Computed values

At the r²SCAN level, Li3MnV2Se6 in C2/m shows a plasma frequency of 1.44 eV, a rms Fermi velocity of 2.54 ×10⁵ m/s, a resistivity times mean free path of 63.3 ×10⁻¹⁶ Ω m², a lowest plasma frequency of 1.25 eV, a highest plasma frequency of 1.55 eV and a resistivity times mean free path along best axis of 54.1 ×10⁻¹⁶ Ω m².

According to r²SCAN, TiIn in Pmma has a resistivity times mean free path along worst axis of 43.5 ×10⁻¹⁶ Ω m².

According to r2SCAN shifted to the HSE06 gap, Ca2Mg5Si8O22(OH)2 in C2/m has an onset of direct absorption at 1 per μm of 7.18 eV, a theoretical onset above band gap of 0.31 eV, an onset of direct absorption at 10 per μm of 8.50 eV, a direct absorption at 589 nm of 0.00 per μm and an efficiency of an ideal solar cell 0.5 μm thick by direct absorption of 0.0 %.

At the r²SCAN level, Ag5AuF8 in I-4 shows an electron Frohlich coupling of 5.73, a hole Frohlich coupling of 5.81 and a mean longitudinal polar phonon of 26 meV.

At the r²SCAN level, the magnesium 2p core state in Mg2Rh5GaB2 in P4/mbm (reference: magnesium, in space group 194) shows a binding energy from the Fermi level of 49.07 eV, a binding energy shift of -0.43 eV, an initial state part of the shift of -1.00 eV and a screening part of the shift of 0.57 eV.

At the r²SCAN level, BaBeUN3 in P21/m shows an energy above hull of 14 meV/atom, a cohesive energy of 5.65 eV/atom, a density of 7.52 g/cm³ and a formation energy with spin-orbit coupling of -1.395 eV/atom.

According to optB88-vdW, InBr in Cmcm has a volume of 33 Å³ per atom. In the lab, it shows a volume of 32.67 Å³/atom (diffraction).

According to r²SCAN, Nd5O4(TeO3)2Cl3 in C2/m has a shear modulus of 27.6 GPa, a Young's modulus of 71.6 GPa, a Poisson ratio of 0.30, a density of 5.60 g/cm³, a hydrostatic bulk modulus of 50.7 GPa and a universal anisotropy index of 2.5.